At the DFT (r2SCAN) level, AgBi2VO6 in R3, No. 146 (remark: elastically unstable) shows a mass density of 8.00 g/cm^3.

At the sX-LDA level, wurtzite cadmium sulfide (+4.5% shear strain between [0001] and [11-20]) shows a theoretical smallest valence-to-conduction band gap at the same k-point of 1.690 eV. Experimentally, unstrained CdS (P63mc) has a band gap of 2.4 eV (295 K).

According to r²SCAN+rVV10, Ga3AsTe2Se in Cm, No. 8 has a Ga–Se nearest-neighbor distance of 2.34 angstrom, a Ga–As nearest-neighbor distance of 2.44 angstrom and a Ga–Te nearest-neighbor distance of 2.61 angstrom.

According to DFT (r2SCAN), CaLaON in P4/mmm has a bulk modulus B0 of 121 GPa.

At the r²SCAN+rVV10 level, BaScTe2 in R-3m, No. 166 shows an elastic stiffness constant C11 of 78.6 GPa, an elastic stiffness constant C12 of 23.4 GPa, an elastic stiffness constant C13 of 38.6 GPa, an elastic stiffness constant C33 of 80.5 GPa, an elastic stiffness constant C44 of 42.2 GPa and an elastic stiffness constant C14 of 16.8 GPa.

According to hybrid DFT (HSE06), KFe2Se3 in Cmcm, No. 63 has a theoretical band-gap energy of 2.0 eV.

At the DFT (r2SCAN) level, Pd2PtCd2O8 in C2/m, No. 12 (on the lattice of Pd2PtZn2O8) shows a median ħω of optical transitions of 4.618 eV.

According to PBEsol+DMFT, BaMnAs in P4/nmm, No. 129 (at 4.5 GPa) has a largest persistent d-electron local moment in the paramagnet of 2.413 μB and a largest instantaneous d-electron local moment of 2.888 μB.

At the r²SCAN and r²SCAN+rVV10 level, Ca2GeSe3 in Immm, No. 71 (remark: has imaginary modes) shows an ion-clamped dielectric constant of 9.30, an optical index n of 3.05, a refractive index anisotropy (Δn) of 0.824, a sub-bandgap reflectance of 0.256, an electronic polarizability volume of 26.0 Å³ per formula unit and a highest polar LO phonon frequency of 256 1/cm.

At the DFT (r2SCAN) level, LaNiBi in P63/mmc, No. 194 shows a lowest optical phonon frequency at Γ (imaginary shown as negative) of -54.30 1/cm.

At the r²SCAN+rVV10 level, FeB-type YPt shows an E_form of -1.3 eV per atom. Experiment gives it a formation enthalpy of -208 kJ/mol (powder, direct synthesis calorimetry at 1473 K).

At the DFT (r2SCAN) level, fergusonite terbium tantalate shows a static relative permittivity of 19.